Crystal, Space group, Method, low-frequency dielectric constant, observed
SrTaO2N, Cc, r2SCAN, 66.1, "SrTaO2N (alloy, I4/mcm): static permittivity 80 (film, capacitance)"
Mg4TiN4, P-1, r2SCAN, 12.3, -